Computed values

Within r²SCAN, U2Ni21B6 (#225) is found to have an average volume per atom of 10 A^3/atom. As measured, it has a volume of 10.40 Å³/atom (diffraction).
TiV2Mo (Fm-3m) was studied in DFT-LDA, where its average volume per atom equals 14 A^3/atom.